The first ionization energy of the lutetium atom is 524 kJ/mol. The first ionization energy of the hafnium atom is 659 kJ/mol. The first ionization energy of the tantalum atom is 728 kJ/mol. Tungsten's first ionization energy is 759 kJ/mol. The measured first ionization energy of rhenium is 756 kJ/mol. For osmium, the first ionization energy is 814 kJ/mol. The first ionization energy of iridium is 865 kJ/mol. The first ionization energy of platinum is 864 kJ/mol. What is the first ionization energy of gold? It is 890 kJ/mol. The measured first ionization energy of mercury is 1007 kJ/mol.